Computed values

Task: estimate the HSE06 result for CaMgS2 in P4/mmm (+2.4% biaxial strain in the (001) plane).
Answer: a 3.966 Å, unit-cell parameter c 5.420 Å, crystallographic density D_x 2.503 g/cm³, average nearest-neighbour interatomic distance 2.710 Å, minimum first-shell distance around S 2.710 Å and largest S–ligand distance in the first coordination shell 2.804 Å

Task: estimate the optB86b-vdW result for Na₂ZnGe₂Se₆ in I4/mcm, no. 140.
Answer: a 7.761 Å and unit-cell parameter c 18.833 Å
As measured, it has a = 7.757, c = 18.734 Å (293 K, diffraction).